crystal; symmetry; system; functional; result; expt.
C49 TiSi₂; -; -; r2SCAN+DMFT at 600 K with a fixed double counting, paramagnetic; "energy gap from paramagnetic DMFT 0.0 eV; DMFT quasiparticle mass enhancement m*/m_b 1.11; DMFT electronic specific heat coefficient per formula unit 1.7 mJ/(mol K²); largest equal-time local moment along one axis in DMFT 1.62 Bohr magnetons; largest long-time local moment (z component, paramagnetic DMFT) 0.05 Bohr magnetons"; "band gap 0 eV (C49, metallic, no gap); TiSi2 (Fddd): Sommerfeld coefficient 3.36 mJ/(mol K²) (from 1.6 to 22 K, from the heat capacity, on a single crystal)"
AlTi₄N₃ (aluminum titanium nitride); P6₃/mmc; double counting: fixed, bands: pbesol, kelvin: 600; PBEsol+DMFT at 600 K with a fixed double counting, paramagnetic; "energy gap from paramagnetic DMFT 0.0 eV; DMFT quasiparticle mass enhancement m*/m_b 1.18; DMFT electronic specific heat coefficient per formula unit 3.0 mJ/(mol K²); largest long-time local moment (z component, paramagnetic DMFT) 0.05 Bohr magnetons; largest equal-time local moment along one axis in DMFT 1.55 Bohr magnetons"; AlTi4N3 (P63/mmc): band gap 0 eV (a metal, no gap), Sommerfeld coefficient 8.08 mJ/(mol K²)